Calculated properties

Q: What does r2SCAN+DMFT at 600 K with a fixed double counting, paramagnetic give for V2CAs in P63/mmc?
A: The gap in the paramagnetic DMFT spectral function is 0.0 eV, the DMFT mass enhancement is 1.21, the electronic specific heat coefficient γ per formula unit from dynamical mean-field theory is 7.7 mJ/(mol K²), the largest equal-time local moment ⟨m_z²⟩^(1/2) from dynamical mean-field theory (DMFT) is 1.77 μB and the largest screened local moment along one axis from paramagnetic DMFT is 0.12 μB.
In the lab, V2CAs (P63/mmc) shows a band gap of 0 eV (MAX phase, a metal, no gap) and a Sommerfeld coefficient of 11.68 mJ/(mol K²) (MAX phase, low-temperature heat capacity).

Task: estimate the PBEsol+DMFT at 600 K with a fixed double counting, paramagnetic result for Fe4NaSb12 in Im-3, #204 (double counting: fixed, bands: pbesol, kelvin: 600).
Answer: gap in the paramagnetic DMFT spectral function 0.0 eV, DMFT mass enhancement 1.75, electronic specific heat coefficient γ per formula unit from dynamical mean-field theory 148.0 mJ/(mol K²), largest screened local moment along one axis from paramagnetic DMFT 0.84 μB and largest equal-time local moment ⟨m_z²⟩^(1/2) from dynamical mean-field theory (DMFT) 1.81 μB
When Fe4NaSb12 (Im-3) is measured, the band gap is 0 eV (a metal, no gap) and the Sommerfeld coefficient is 145 mJ/(mol K²) (below 14 K, from the heat capacity, on a polycrystal).